Within PBE, K2SiO3 [No. 14] (remark: it relaxed far from the starting structure) is found to have a volume per atom of 17.7 Å³/atom. As measured, K2SiO3 (P21/c) has a volume of 16.80 Å³/atom (diffraction). V3Ga2N2 [No. 187] was studied in r2SCAN, where its volume per atom equals 11.4 Å³/atom. Within PBEsol, ZrVNi2Ge4 [P4mm] is found to have a volume per atom of 14.6 Å³/atom. Within r2SCAN, NaCaAu2As2 [No. 164] is found to have a volume per atom of 22.9 Å³/atom. Within r2SCAN+rVV10, Au2(O2)F6 [No. 4] is found to have a volume per atom of 15.1 Å³/atom. CaMgSnS4 [Pnma] was studied in r2SCAN+rVV10, where its volume per atom equals 24.1 Å³/atom. KMgAlH6 [No. 149] was studied in r2SCAN, where its volume per atom equals 13.1 Å³/atom. K2NiF4-type La2NiO4 (+2% isotropic strain within the (001) plane) was studied in PBEsol (remark: doubtful), where its volume per atom equals 13.2 Å³/atom. In the lab, unstrained La2NiO4 (I4/mmm) shows a volume of 13.61 Å³/atom (diffraction). NaAgSe [No. 67] was studied in N12, where its volume per atom equals 27.1 Å³/atom. Within r2SCAN, LiZr3C2O2 [No. 166] is found to have a volume per atom of 12.0 Å³/atom. Within r2SCAN, YAP (YAlO3) (under an applied pressure of 3 GPa) is found to have a volume per atom of 10.0 Å³/atom. In experiments on YAlO3 (P63/mmc) at ambient pressure, the volume is 12.34 Å³/atom (diffraction). Nb3Cr5 [Cmmm] was studied in PET-OMat-S (machine-learned potential), where its volume per atom equals 14.1 Å³/atom. Within r2SCAN+SOC, RuSi [No. 14] is found to have a volume per atom of 12.9 Å³/atom. TaNi2S3 [P21/m] was studied in r2SCAN+rVV10, where its volume per atom equals 17.1 Å³/atom. Co7Al [No. 225] (+2.25% isotropic strain within the (001) plane) was studied in PBEsol, where its volume per atom equals 10.7 Å³/atom. Within r2SCAN, Fe3Co2 [No. 15] is found to have a volume per atom of 9.9 Å³/atom.